DFT results

Q: What does DFT (PBEsol) give for Nb2WMo (F-43m)?
A: The lowest optical-branch frequency at the BZ center (negative for an imaginary mode) is 181.5 cm⁻¹, the direction-averaged CLTE at room temperature is 5.426 10⁻⁶/K, the average Grüneisen parameter at room temperature is 1.651, the heat capacity at room temperature under constant pressure is 95.68 J/(mol K) and the entropy at 298.15 K is 121.20 J/(mol K).

Task: estimate the DFT (PBEsol) result for CdInPS (R3m).
Answer: lowest optical-branch frequency at the BZ center (negative for an imaginary mode) 45.69 cm⁻¹, direction-averaged CLTE at room temperature 5.042 10⁻⁶/K, average Grüneisen parameter at room temperature 0.637, heat capacity at room temperature under constant pressure 91.80 J/(mol K) and entropy at 298.15 K 136.16 J/(mol K)

Q: What does DFT (PBEsol) give for Al1 Ga1 Te3 (R3c)?
A: The lowest optical-branch frequency at the BZ center (negative for an imaginary mode) is 53.12 cm⁻¹, the direction-averaged CLTE at room temperature is 13.15 10⁻⁶/K, the average Grüneisen parameter at room temperature is 1.469, the heat capacity at room temperature under constant pressure is 122.05 J/(mol K) and the entropy at 298.15 K is 205.90 J/(mol K).

Task: estimate the DFT (r2SCAN) result for tetragonal LaVO4 (I41/amd).
Answer: lowest optical-branch frequency at the BZ center (negative for an imaginary mode) 84.49 cm⁻¹, direction-averaged CLTE at room temperature 2.710 10⁻⁶/K, average Grüneisen parameter at room temperature 0.440, heat capacity at room temperature under constant pressure 113.10 J/(mol K) and entropy at 298.15 K 125.70 J/(mol K)
As measured, LaVO4 (P21/c) has a linear thermal expansion coefficient of 9.74 10⁻⁶/K (303 to 1173 K, high-temperature powder XRD).

Q: What does DFT (PBEsol) give for As4 Be1 Mg1 Si2 (I-4)?
A: The lowest optical-branch frequency at the BZ center (negative for an imaginary mode) is 84.32 cm⁻¹, the direction-averaged CLTE at room temperature is 4.420 10⁻⁶/K, the average Grüneisen parameter at room temperature is 0.558, the heat capacity at room temperature under constant pressure is 172.56 J/(mol K) and the entropy at 298.15 K is 211.12 J/(mol K).

Q: What does DFT (PBEsol) give for As1 Be1 P1 Sn1 (I212121)?
A: The lowest optical-branch frequency at the BZ center (negative for an imaginary mode) is 84.84 cm⁻¹, the direction-averaged CLTE at room temperature is 4.886 10⁻⁶/K, the average Grüneisen parameter at room temperature is 0.629, the heat capacity at room temperature under constant pressure is 84.60 J/(mol K) and the entropy at 298.15 K is 105.52 J/(mol K).

Q: What does PET-OMAD-S (machine-learned potential) give for Cu3 P1 Se4 (P-43m)?
A: The lowest optical-branch frequency at the BZ center (negative for an imaginary mode) is 57.26 cm⁻¹, the direction-averaged CLTE at room temperature is 8.184 10⁻⁶/K, the average Grüneisen parameter at room temperature is 0.923, the heat capacity at room temperature under constant pressure is 188.64 J/(mol K) and the entropy at 298.15 K is 285.76 J/(mol K).

Q: What does DFT (r2SCAN) give for Mo1 Ru1 V2 (P4/mmm)?
A: The lowest optical-branch frequency at the BZ center (negative for an imaginary mode) is 145.1 cm⁻¹, the direction-averaged CLTE at room temperature is 6.075 10⁻⁶/K, the in-plane (⊥ c) coefficient of linear thermal expansion at room temperature is 5.774 10⁻⁶/K, the linear thermal expansion coefficient parallel to the c axis at room temperature is 6.679 10⁻⁶/K, the average Grüneisen parameter at room temperature is 1.705 and the heat capacity at room temperature under constant pressure is 93.00 J/(mol K).

Task: estimate the DFT (PBEsol) result for B20 NiSi (P213).
Answer: lowest optical-branch frequency at the BZ center (negative for an imaginary mode) 118.4 cm⁻¹, direction-averaged CLTE at room temperature 12.28 10⁻⁶/K, average Grüneisen parameter at room temperature 2.205, heat capacity at room temperature under constant pressure 46.02 J/(mol K) and entropy at 298.15 K 52.04 J/(mol K)
Experiment gives NiSi (Pnma) a linear thermal expansion coefficient of 12 10⁻⁶/K (approximate average for polycrystalline thin film), a heat capacity of 46.3 J/(mol K) (290 to 373 K) and a standard entropy of 44.4 J/(mol K) (298 K).

Q: What does DFT (PBEsol) give for ordered Ge0.75Si0.25O2 (Cmmm)?
A: The lowest optical-branch frequency at the BZ center (negative for an imaginary mode) is 167.6 cm⁻¹, the direction-averaged CLTE at room temperature is 5.180 10⁻⁶/K, the average Grüneisen parameter at room temperature is 1.217, the heat capacity at room temperature under constant pressure is 49.95 J/(mol K) and the entropy at 298.15 K is 37.38 J/(mol K).

Q: What does PET-OMAD-S (machine-learned potential) give for As1 Cd1 Sb1 Sn1 (I212121)?
A: The lowest optical-branch frequency at the BZ center (negative for an imaginary mode) is 40.59 cm⁻¹, the direction-averaged CLTE at room temperature is 2.076 10⁻⁶/K, the average Grüneisen parameter at room temperature is 0.222, the heat capacity at room temperature under constant pressure is 96.20 J/(mol K) and the entropy at 298.15 K is 170.80 J/(mol K).

Task: estimate the DFT (r2SCAN) result for Al5 Ta1 Ti2 (I4/mmm).
Answer: lowest optical-branch frequency at the BZ center (negative for an imaginary mode) 137.6 cm⁻¹, direction-averaged CLTE at room temperature 8.963 10⁻⁶/K, average Grüneisen parameter at room temperature 1.498, heat capacity at room temperature under constant pressure 181.12 J/(mol K) and entropy at 298.15 K 192.56 J/(mol K)

Task: estimate the DFT (r2SCAN) result for Al1 Mo1 Ta1 Ti1 (F-43m).
Answer: lowest optical-branch frequency at the BZ center (negative for an imaginary mode) 165.4 cm⁻¹, direction-averaged CLTE at room temperature 6.527 10⁻⁶/K, average Grüneisen parameter at room temperature 1.518, heat capacity at room temperature under constant pressure 92.88 J/(mol K) and entropy at 298.15 K 114.92 J/(mol K)

Task: estimate the DFT (PBEsol) result for Ba2 O6 Sc1 Ta1 (Amm2).
Answer: lowest optical-branch frequency at the BZ center (negative for an imaginary mode) 61.28 cm⁻¹, direction-averaged CLTE at room temperature 4.888 10⁻⁶/K, average Grüneisen parameter at room temperature 0.899, heat capacity at room temperature under constant pressure 205.9 J/(mol K) and entropy at 298.15 K 243.1 J/(mol K)

Q: What does DFT (r2SCAN) give for Sc4As3Se (Pm-3m)?
A: The lowest optical-branch frequency at the BZ center (negative for an imaginary mode) is 104.2 cm⁻¹, the direction-averaged CLTE at room temperature is 10.89 10⁻⁶/K, the average Grüneisen parameter at room temperature is 1.593, the heat capacity at room temperature under constant pressure is 190.80 J/(mol K) and the entropy at 298.15 K is 240.24 J/(mol K).

Task: estimate the PET-OMAD-S (machine-learned potential) result for Ba3 S1 Te2 (P-3m1).
Answer: lowest optical-branch frequency at the BZ center (negative for an imaginary mode) 53.61 cm⁻¹, direction-averaged CLTE at room temperature 12.49 10⁻⁶/K, in-plane (⊥ c) coefficient of linear thermal expansion at room temperature 29.32 10⁻⁶/K, linear thermal expansion coefficient parallel to the c axis at room temperature -21.17 10⁻⁶/K, average Grüneisen parameter at room temperature 1.206 and heat capacity at room temperature under constant pressure 148.80 J/(mol K)